Calculated properties

## realgar (As4S4) [P2_1/c]
HSE06 results
calculated least direct gap: 2.68 eV
calculated band gap with spin-orbit coupling: 2.54 eV
experiment: band gap 2.4 eV (single crystal, photoconductivity threshold)

## PuPbLi2Br8 [P-1]
r2SCAN+U results
energy above hull: 33 meV/atom
density: 4.64 g/cm³

## zinc substituted for germanium or silicon at the interface of Si0.75Ge0.25 grown on Si(110), 1.19×10¹⁴ per cm²
HSE06 results
remark: the alloy is an ordered stand-in
energy relative to the main interface site (in place of Si, in the interior of Si): 0.27 eV
energy relative to the main interface site (in place of Si, in the second atomic layer of Si0.75Ge0.25): 0.00 eV
energy relative to the main interface site (in place of Si, in the interior of Si0.75Ge0.25): -0.04 eV

## ordered W0.5Mo0.5Se2 [Cm], at 6 GPa
optPBE-vdW results
volume: 19.4 Å³/atom

## SnCuGdSe2S [Cmcm]
r²SCAN results
magnetic moment: 0.00 μB/atom

## alpha-RuP4, at 600 K
r²SCAN results
lattice thermal conductivity within one 100 nm grain (a): 6.4 W/(m K)
lattice thermal conductivity within one 100 nm grain (b): 6.4 W/(m K)
lattice thermal conductivity within one 100 nm grain (c): 7.4 W/(m K)

## ScAgS2 [C2/m]
r²SCAN results
mean phonon frequency (Ag): 67 cm-1
mean phonon frequency (Sc): 206 cm-1
mean phonon frequency (S): 241 cm-1

## WNiLi4O6 [C2]
r2SCAN+U results
hole mass (at 2° from [101]): 1.8 m_e
hole mass (along b): 2.8 m_e
hole mass (at 3° from [10−1]): 7.5 m_e

## SrSn2Cl6·5H2O [C2/c], fluorine substitutional on oxygen, site 4e at 0 0.22 0.25, in equilibrium with the phases into which the crystal would decompose
r2SCAN+rVV10 with HSE06 band edges results
formation energy with Fermi level in mid gap: 1.76 eV

## PtRhVNb [Pmmm]
r²SCAN results
mean Bader basin volume (Nb): 13.1 Å³
mean Bader basin volume (V): 10.2 Å³
mean Bader basin volume (Rh): 16.9 Å³
mean Bader basin volume (Pt): 19.6 Å³

## Zn2Lu [Imma], (011) surface plane, Zn termination above Lu
r²SCAN results
surface energy: 1.22 J/m2

## AuHoGe [P6_3mc], hole transport
r2SCAN + SOC results
remark: The undoped crystal's own electrons and holes change the coefficient by 10 μV/K or more up to 10²⁰ per cm³ at 300 K, up to 10²⁰ at 600 K and up to 10²⁰ at 900 K, and the second set's often at heavier doping and lower temperature too. Those values, of which some even have their sign reversed, hang on the overlap, and on giving electrons and holes the same relaxation time. r2SCAN can close a real gap. In the DFT code and without spin-orbit coupling, HSE06 gives these bands no gap
highest power factor over relaxation time (300 K): 1.8 ×10¹⁰ W/(m K² s)
highest power factor over relaxation time (600 K): 7.3 ×10¹⁰ W/(m K² s)
highest power factor over relaxation time (900 K): 15 ×10¹⁰ W/(m K² s)

## ZnNa2Si2O6 [Fdd2], hole transport
r2SCAN + SOC results
remark: The holes are so heavy that they may hop rather than move in bands, which the calculation assumes
Seebeck coefficient at 300 K (doping 1e+18 per cm³): 786 μV/K
Seebeck coefficient at 300 K (doping 1e+19 per cm³): 588 μV/K
Seebeck coefficient at 300 K (doping 1e+20 per cm³): 390 μV/K
Seebeck coefficient at 300 K (doping 1e+21 per cm³): 201 μV/K

## PdLaGe2Si, (100)-oriented slab, about 11 Å thick (on the ordered crystal's own axes), with Y for the outermost La
HSE06 results
calculated band gap: 0.00 eV

## TiCuRbSe2S [Cmcm]
r²SCAN results
interband ε2 (3 eV): 4.1
interband ε2 (5 eV): 4.9

## CdAgPdHf [F-43m]
PET-OMAD-S (machine-learned potential) results
shear modulus (Hill average): 34.76 GPa
Young's modulus (Hill average): 95.89 GPa
elastic constant C11: 148.8 GPa
elastic constant C12: 124.2 GPa
elastic constant C44: 67.34 GPa
Poisson's ratio (Hill average): 0.379

## monoclinic InVO4 [C2/m], holes
r2SCAN + SOC results
Seebeck coefficient at 600 K (doping 1e+18 per cm³): 760 μV/K
Seebeck coefficient at 600 K (doping 1e+19 per cm³): 561 μV/K
Seebeck coefficient at 600 K (doping 1e+20 per cm³): 364 μV/K
Seebeck coefficient at 600 K (doping 1e+21 per cm³): 178 μV/K

## Sr0.486Ba0.514O2 [I4/mmm], random alloy
HSE06 results
calculated band gap: 4.43 eV

## Y2O3 (110) on an InSe (0001) [P6_3/mmc] substrate
r2SCAN+rVV10 with HSE06 band edges results
valence offset (film less substrate): -0.60 eV
conduction offset (film less substrate): 3.95 eV

## SiBr4 [C2/c], at 8 GPa
MACE-MPA-0+D3(BJ) (machine-learned potential) results
volume: 26.2 Å³/atom
experiment: SiBr4 (P21/c) at ambient pressure: volume 33.91 Å³/atom (147 K, diffraction)

## bcc Au, substitutional yttrium, 1 in 32
HSE06 results
density of states within about 0.4 eV of the Fermi level: 0.221 states/eV per atom

## ZnBeSi2P4 [I-4], hydrogen interstitial
r2SCAN with HSE06 band edges results
transition level above valence band (+1/-1): 1.35 eV
transition level below conduction band (+1/-1): 0.61 eV

## MgAg4Sn [F-43m]
PBEsol results
lowest optical phonon at the zone centre (negative if imaginary): -49.80 cm⁻¹

## CuK3Cs2Sb2 [R-3m]
r2SCAN+rVV10 shifted to the HSE06 gap results
calculated onset above band gap: 0.42 eV
onset of direct absorption at 10 per μm: 2.29 eV
direct absorption at 589 nm: 0.49 per μm
efficiency of an ideal solar cell 0.5 μm thick by direct absorption: 16.4 %

## La3Sr2Si7 [P-62m]
r²SCAN results
interband ε2 (0.5 eV): 48
interband ε2 (0.75 eV): 32
interband ε2 (1 eV): 24
interband ε2 (1.25 eV): 21
interband ε2 (1.5 eV): 17
interband ε2 (2 eV): 19

## CuBa3Sb2O9 [C2/m]
HSE06 results
sizes of the largest moments within atomic spheres (Cu): 0.79 μB

## TaB12 [Fm-3m]
r²SCAN results
volume: 7.5 Å³/atom

## TiZr3Pb4O12 [Pm]
r²SCAN results
field gradient Vzz (Ti): 3.16 ×10²¹ V/m²
field gradient's asymmetry (Ti): 0.02
quadrupole coupling size (Ti): 18.9 MHz
highest NQR line (Ti): 4.04 MHz

## ordered Hg0.25Mg0.75Te [Amm2]
CHGNet 0.3.0 (machine-learned potential) results
remark: without LO-TO splitting
highest zone-center phonon: 176 cm-1

## C20H28Ag2N4O10S2 [P-1]
r2SCAN+rVV10 results
mean Bader basin volume (Ag): 19.6 Å³
mean Bader basin volume (C): 10.4 Å³
mean Bader basin volume (O): 16.6 Å³
mean Bader basin volume (N): 9.8 Å³
mean Bader basin volume (H): 4.9 Å³
mean Bader basin volume (S): 19.5 Å³

## Mn2Sc [Fd-3m]
HSE06 results
remark: doubtful: the cell isn't fully relaxed
volume: 14.8 Å³/atom

## GaAlCuLiSe4 [Ama2]
PBEsol results
formation energy: -0.73 eV/atom